DFT results

hexagonal nickel antimonide | PBEsol | mean atomic volume 16.8 Å³/atom [experimental value: volume = 17.22 Å³/atom (diffraction)]
rock-salt KCl in Fm-3m | r2SCAN+D4 | mean atomic volume 30.8 Å³/atom [experimental value: volume = 31.08 Å³/atom (298 K, diffraction)]
BaTe3 in P-421m | r2SCAN+rVV10 | mean atomic volume 35.2 Å³/atom
LiSClO3 in #1 | r2SCAN | mean atomic volume 19.2 Å³/atom